DFT results

Compound  Symmetry  Functional  Net magnetic moment [μB/atom]  lab value
Re6Mn23  Fmm2  r2SCAN  0.00  -
FePt6Cu  P4/mmm  r2SCAN  0.58  FePt6Cu (alloy, Pm-3m): saturation moment per atom = 0.5125 μB (5 K, SQUID magnetization at 5 T)